SrCl2 (Fm-3m, relative to aqueous SrCl₂, by strontium-87 NMR, for Sr) by measurement -> NMR chemical shift 46.3 ppm
CuBr (F-43m, relative to solid KBr, for Br) by measurement -> NMR chemical shift -134.1 ppm